PBE+D3 run on pyrite-type MnTe2 (Pa-3) (remark: D3 may have made this false) finished: spin moment of Mn = 2.57 μB; vs lab value: ordered moment = 5 μB (pyrite, for Mn)
vdW-DF3-opt2 run on BaMn2Sb2 (I4/mmm, #139) finished: spin moment of Mn = 3.58 μB; vs lab value: ordered moment = 3.83 μB (tetragonal ThCr2Si2-type, single crystal, for Mn, 6 K, single-crystal neutron diffraction)